First-principles data

At the PBEsol level, AlGaP2 (space group P-4m2, tetragonal) shows a lowest zone-center optical phonon frequency (negative if imaginary) of 89.94 cm-1, a linear CTE α_avg (300 K) of 3.967 ×10⁻⁶ K⁻¹, an overall Grueneisen parameter (T = 300 K) of 0.587, a CP(T = 300 K) of 85.08 J/(mol K) and a S_298.15 of 95.00 J/(mol K).
At the PET-OMAD-S (machine-learned potential) level, θ-Al2Cu (under 3 GPa pressure) shows a lowest zone-center optical phonon frequency (negative if imaginary) of 140.2 cm-1, a linear CTE α_avg (300 K) of 15.30 ×10⁻⁶ K⁻¹, a CTE perpendicular to c at room temperature of 14.96 ×10⁻⁶ K⁻¹, a linear expansion coefficient α∥c at room temperature of 15.97 ×10⁻⁶ K⁻¹, an overall Grueneisen parameter (T = 300 K) of 1.974 and a CP(T = 300 K) of 70.26 J/(mol K). In experiments on Al2Cu (I4/mcm) at ambient pressure, the linear thermal expansion coefficient is 16.1 10⁻⁶/K and the heat capacity is 73.56 J/(mol K) (290 to 373 K, mean over 17-100 C).
According to PBEsol, TiAu2Al (space group Fm-3m) has a lowest zone-center optical phonon frequency (negative if imaginary) of 82.36 cm-1, a linear CTE α_avg (300 K) of 13.58 ×10⁻⁶ K⁻¹, an overall Grueneisen parameter (T = 300 K) of 2.591, a CP(T = 300 K) of 99.60 J/(mol K) and a S_298.15 of 174.36 J/(mol K).
According to PET-OMAD-S (machine-learned potential), PbSe2Sn (space group R-3m, rhombohedral) has a lowest zone-center optical phonon frequency (negative if imaginary) of 34.82 cm-1, a linear CTE α_avg (300 K) of 26.17 ×10⁻⁶ K⁻¹, an overall Grueneisen parameter (T = 300 K) of 2.443, a CP(T = 300 K) of 104.00 J/(mol K) and a S_298.15 of 203.16 J/(mol K).
At the PBEsol level, AlIn2P3 (space group Imm2, orthorhombic) shows a lowest zone-center optical phonon frequency (negative if imaginary) of 66.76 cm-1, a linear CTE α_avg (300 K) of 3.864 ×10⁻⁶ K⁻¹, an overall Grueneisen parameter (T = 300 K) of 0.547, a CP(T = 300 K) of 132.12 J/(mol K) and a S_298.15 of 171.54 J/(mol K).
According to PET-OMAD-S (machine-learned potential), CuMgPdSn (space group F-43m, cubic) has a lowest zone-center optical phonon frequency (negative if imaginary) of 88.99 cm-1, a linear CTE α_avg (300 K) of 23.34 ×10⁻⁶ K⁻¹, an overall Grueneisen parameter (T = 300 K) of 2.986, a CP(T = 300 K) of 101.28 J/(mol K) and a S_298.15 of 160.08 J/(mol K).
At the PBEsol level, CoGa2Ru (space group P4/mmm, tetragonal) shows a lowest zone-center optical phonon frequency (negative if imaginary) of 138.2 cm-1, a linear CTE α_avg (300 K) of 11.39 ×10⁻⁶ K⁻¹, an overall Grueneisen parameter (T = 300 K) of 2.293, a CP(T = 300 K) of 97.28 J/(mol K) and a S_298.15 of 123.76 J/(mol K).
According to PBEsol, L12 Pt3Sn (space group Pm-3m) (at 3 GPa) has a lowest zone-center optical phonon frequency (negative if imaginary) of 94.95 cm-1, a linear CTE α_avg (300 K) of 10.49 ×10⁻⁶ K⁻¹, an overall Grueneisen parameter (T = 300 K) of 3.043, a CP(T = 300 K) of 100.64 J/(mol K) and a S_298.15 of 170.28 J/(mol K).
At the PBEsol level, silicon disulfide (SiS2) (space group P41212, tetragonal) shows a lowest zone-center optical phonon frequency (negative if imaginary) of 57.60 cm-1, a linear CTE α_avg (300 K) of 14.48 ×10⁻⁶ K⁻¹, an overall Grueneisen parameter (T = 300 K) of 0.702, a CP(T = 300 K) of 62.40 J/(mol K) and a S_298.15 of 74.55 J/(mol K). Experiment gives SiS2 (Ibam) a heat capacity of 77.5 J/(mol K) (298 K) and a standard entropy of 80.3 J/(mol K) (298 K).
At the PBEsol level, A15 Nb3Sb shows a lowest zone-center optical phonon frequency (negative if imaginary) of 113.3 cm-1, a linear CTE α_avg (300 K) of 6.889 ×10⁻⁶ K⁻¹, an overall Grueneisen parameter (T = 300 K) of 1.763, a CP(T = 300 K) of 96.52 J/(mol K) and a S_298.15 of 126.36 J/(mol K). In experiments on Nb0.75Sb0.25 (alloy, Pm-3n), the heat capacity is 24.45 J/(mol K) (300 K, heat-pulse calorimetry).
According to PBEsol, famatinite-type Ga3InP4 has a lowest zone-center optical phonon frequency (negative if imaginary) of 85.58 cm-1, a linear CTE α_avg (300 K) of 4.648 ×10⁻⁶ K⁻¹, an overall Grueneisen parameter (T = 300 K) of 0.645, a CP(T = 300 K) of 176.88 J/(mol K) and a S_298.15 of 224.00 J/(mol K).
According to PBEsol, CdTe2Zn (space group P-4m2, tetragonal) has a lowest zone-center optical phonon frequency (negative if imaginary) of 41.05 cm-1, a linear CTE α_avg (300 K) of 6.506 ×10⁻⁶ K⁻¹, an overall Grueneisen parameter (T = 300 K) of 0.693, a CP(T = 300 K) of 97.16 J/(mol K) and a S_298.15 of 177.16 J/(mol K).
According to PET-OMAD-S (machine-learned potential), cristobalite-type boron arsenate (BAsO4) has a lowest zone-center optical phonon frequency (negative if imaginary) of 205.0 cm-1, a linear CTE α_avg (300 K) of 6.064 ×10⁻⁶ K⁻¹, an overall Grueneisen parameter (T = 300 K) of 0.443, a CP(T = 300 K) of 90.36 J/(mol K) and a S_298.15 of 81.30 J/(mol K).
At the PBEsol level, PbSb2O6-type strontium metaantimonate (SrSb2O6) (space group P-31m, trigonal) shows a lowest zone-center optical phonon frequency (negative if imaginary) of 125.1 cm-1, a linear CTE α_avg (300 K) of 6.069 ×10⁻⁶ K⁻¹, an overall Grueneisen parameter (T = 300 K) of 0.746, a CP(T = 300 K) of 169.29 J/(mol K) and a S_298.15 of 179.46 J/(mol K).
At the PET-OMAD-S (machine-learned potential) level, fluorite-type strontium chloride (SrCl2) (space group Fm-3m, cubic) (under 1 GPa pressure) shows a lowest zone-center optical phonon frequency (negative if imaginary) of 149.4 cm-1, a linear CTE α_avg (300 K) of 21.80 ×10⁻⁶ K⁻¹, an overall Grueneisen parameter (T = 300 K) of 1.845, a CP(T = 300 K) of 74.46 J/(mol K) and a S_298.15 of 112.32 J/(mol K). Experiment gives SrCl2 (Fm-3m) at ambient pressure a linear thermal expansion coefficient of 20.8 10⁻⁶/K (273 K, constant term of fitted polynomial, slightly extrapolated to 0 °C, X-ray diffraction), a heat capacity of 75.6 J/(mol K) (298.15 K, evaluated compilation) and a standard entropy of 117 J/(mol K) (298 K).
According to PET-OMAD-S (machine-learned potential), half-Heusler HfNiSi has a lowest zone-center optical phonon frequency (negative if imaginary) of 241.7 cm-1, a linear CTE α_avg (300 K) of 7.147 ×10⁻⁶ K⁻¹, an overall Grueneisen parameter (T = 300 K) of 1.426, a CP(T = 300 K) of 68.01 J/(mol K) and a S_298.15 of 81.69 J/(mol K).
According to PET-OMAD-S (machine-learned potential), Co2ScSi2 (space group I4/mmm) has a lowest zone-center optical phonon frequency (negative if imaginary) of 196.7 cm-1, a linear CTE α_avg (300 K) of 8.359 ×10⁻⁶ K⁻¹, an overall Grueneisen parameter (T = 300 K) of 1.532, a CP(T = 300 K) of 106.95 J/(mol K) and a S_298.15 of 109.20 J/(mol K).
According to PBEsol, LiPSr (space group P63/mmc, hexagonal) has a lowest zone-center optical phonon frequency (negative if imaginary) of 93.80 cm-1, a linear CTE α_avg (300 K) of 13.87 ×10⁻⁶ K⁻¹, a CTE perpendicular to c at room temperature of 18.79 ×10⁻⁶ K⁻¹, a linear expansion coefficient α∥c at room temperature of 4.016 ×10⁻⁶ K⁻¹, an overall Grueneisen parameter (T = 300 K) of 1.144 and a CP(T = 300 K) of 67.89 J/(mol K).
According to PET-OMAD-S (machine-learned potential), AlCTi3 (space group Pm-3m, cubic) has a lowest zone-center optical phonon frequency (negative if imaginary) of 249.6 cm-1, a linear CTE α_avg (300 K) of 5.828 ×10⁻⁶ K⁻¹, an overall Grueneisen parameter (T = 300 K) of 1.097, a CP(T = 300 K) of 101.85 J/(mol K) and a S_298.15 of 104.10 J/(mol K).
According to PET-OMAD-S (machine-learned potential), Al3Rh (space group Pm-3m, cubic) has a lowest zone-center optical phonon frequency (negative if imaginary) of 130.5 cm-1, a linear CTE α_avg (300 K) of 14.19 ×10⁻⁶ K⁻¹, an overall Grueneisen parameter (T = 300 K) of 2.218, a CP(T = 300 K) of 92.24 J/(mol K) and a S_298.15 of 113.52 J/(mol K).
According to PET-OMAD-S (machine-learned potential), thallium bismuth sulfide (TlBiS2) (space group R-3m, rhombohedral) (under 4 GPa pressure) has a lowest zone-center optical phonon frequency (negative if imaginary) of 54.35 cm-1, a linear CTE α_avg (300 K) of 14.64 ×10⁻⁶ K⁻¹, an overall Grueneisen parameter (T = 300 K) of 1.676, a CP(T = 300 K) of 97.72 J/(mol K) and a S_298.15 of 168.08 J/(mol K).
At the PET-OMAD-S (machine-learned potential) level, KPSn (space group P63mc, hexagonal) shows a lowest zone-center optical phonon frequency (negative if imaginary) of 39.96 cm-1, a linear CTE α_avg (300 K) of 6.212 ×10⁻⁶ K⁻¹, a CTE perpendicular to c at room temperature of 28.49 ×10⁻⁶ K⁻¹, a linear expansion coefficient α∥c at room temperature of -38.34 ×10⁻⁶ K⁻¹, an overall Grueneisen parameter (T = 300 K) of 0.409 and a CP(T = 300 K) of 70.92 J/(mol K).
According to PBEsol, AlH3 (space group R-3c) has a lowest zone-center optical phonon frequency (negative if imaginary) of 287.2 cm-1, a linear CTE α_avg (300 K) of 8.544 ×10⁻⁶ K⁻¹, a CTE perpendicular to c at room temperature of 10.94 ×10⁻⁶ K⁻¹, a linear expansion coefficient α∥c at room temperature of 3.752 ×10⁻⁶ K⁻¹, an overall Grueneisen parameter (T = 300 K) of 0.452 and a CP(T = 300 K) of 40.04 J/(mol K). In experiments on AlH3 (R-3c), the heat capacity is 40 J/(mol K).
According to PBEsol, cubic strontium fluoride (SrF2) (under 6 GPa pressure) has a lowest zone-center optical phonon frequency (negative if imaginary) of 253.3 cm-1, a linear CTE α_avg (300 K) of 12.21 ×10⁻⁶ K⁻¹, an overall Grueneisen parameter (T = 300 K) of 1.480, a CP(T = 300 K) of 67.47 J/(mol K) and a S_298.15 of 75.15 J/(mol K). Experiment gives SrF2 (Fm-3m) at ambient pressure a heat capacity of 69.9 J/(mol K) (295 K) and a standard entropy of 82.1 J/(mol K) (298 K). Experiment gives SrF2 (fluorite, Fm-3m) at ambient pressure a linear thermal expansion coefficient of 18 10⁻⁶/K (300 K) and a Grüneisen parameter of 1.637 (295 K).
According to PBEsol, MgZnSe2 (space group R3m) has a lowest zone-center optical phonon frequency (negative if imaginary) of 50.71 cm-1, an average ε∞ of 6.006, a linear CTE α_avg (300 K) of 6.202 ×10⁻⁶ K⁻¹, an overall Grueneisen parameter (T = 300 K) of 0.644, a CP(T = 300 K) of 93.52 J/(mol K) and a S_298.15 of 138.64 J/(mol K).
At the PET-OMAD-S (machine-learned potential) level, LiNO3 (space group R-3c) shows a lowest zone-center optical phonon frequency (negative if imaginary) of 132.8 cm-1, a linear CTE α_avg (300 K) of 36.84 ×10⁻⁶ K⁻¹, a CTE perpendicular to c at room temperature of 31.59 ×10⁻⁶ K⁻¹, a linear expansion coefficient α∥c at room temperature of 47.35 ×10⁻⁶ K⁻¹, an overall Grueneisen parameter (T = 300 K) of 1.676 and a CP(T = 300 K) of 83.55 J/(mol K). As measured, LiNO3 (R-3c) has a heat capacity of 83.3 J/(mol K) (298 K).
At the PBEsol level, L12 LuPt3 shows a lowest zone-center optical phonon frequency (negative if imaginary) of 121.8 cm-1, a linear CTE α_avg (300 K) of 9.164 ×10⁻⁶ K⁻¹, an overall Grueneisen parameter (T = 300 K) of 2.315, a CP(T = 300 K) of 100.60 J/(mol K) and a S_298.15 of 160.24 J/(mol K).
At the PBEsol level, half-Heusler lithium zinc arsenide (LiZnAs) (space group F-43m, cubic) shows a lowest zone-center optical phonon frequency (negative if imaginary) of 183.2 cm-1, a linear CTE α_avg (300 K) of 16.47 ×10⁻⁶ K⁻¹, an overall Grueneisen parameter (T = 300 K) of 1.350, a CP(T = 300 K) of 69.27 J/(mol K) and a S_298.15 of 89.10 J/(mol K).
According to PET-OMAD-S (machine-learned potential), In2AlN3 (space group P-3m1) has a lowest zone-center optical phonon frequency (negative if imaginary) of 114.0 cm-1, a linear CTE α_avg (300 K) of 12.35 ×10⁻⁶ K⁻¹, a CTE perpendicular to c at room temperature of 13.96 ×10⁻⁶ K⁻¹, a linear expansion coefficient α∥c at room temperature of 9.117 ×10⁻⁶ K⁻¹, an overall Grueneisen parameter (T = 300 K) of 2.316 and a CP(T = 300 K) of 124.20 J/(mol K).
At the PBEsol level, Ga3AlSb4 (space group R3m) shows a lowest zone-center optical phonon frequency (negative if imaginary) of 38.16 cm-1, a linear CTE α_avg (300 K) of 6.077 ×10⁻⁶ K⁻¹, a CTE perpendicular to c at room temperature of 5.952 ×10⁻⁶ K⁻¹, a linear expansion coefficient α∥c at room temperature of 6.329 ×10⁻⁶ K⁻¹, an overall Grueneisen parameter (T = 300 K) of 0.703 and a CP(T = 300 K) of 189.04 J/(mol K).
At the PET-OMAD-S (machine-learned potential) level, layered LiRhO2 (space group R-3m) shows a lowest zone-center optical phonon frequency (negative if imaginary) of 166.6 cm-1, a linear CTE α_avg (300 K) of 13.59 ×10⁻⁶ K⁻¹, a CTE perpendicular to c at room temperature of 15.95 ×10⁻⁶ K⁻¹, a linear expansion coefficient α∥c at room temperature of 8.874 ×10⁻⁶ K⁻¹, an overall Grueneisen parameter (T = 300 K) of 1.342 and a CP(T = 300 K) of 79.12 J/(mol K).
At the PET-OMAD-S (machine-learned potential) level, titanium aluminide (TiAl) (space group I41/amd, tetragonal) shows a lowest zone-center optical phonon frequency (negative if imaginary) of 175.0 cm-1, a linear CTE α_avg (300 K) of 11.33 ×10⁻⁶ K⁻¹, a CTE perpendicular to c at room temperature of 12.20 ×10⁻⁶ K⁻¹, a linear expansion coefficient α∥c at room temperature of 9.603 ×10⁻⁶ K⁻¹, an overall Grueneisen parameter (T = 300 K) of 1.535 and a CP(T = 300 K) of 45.42 J/(mol K). When TiAl (P4/mmm) is measured, the linear thermal expansion coefficient is 11 10⁻⁶/K (296 to 1273 K), the linear thermal expansion coefficient is 10.8 10⁻⁶/K (298 K) and the heat capacity is 48.6 J/(mol K). When TiAl (γ, P4/mmm) is measured, the linear thermal expansion coefficient is 11 10⁻⁶/K (polycrystal, 300 K).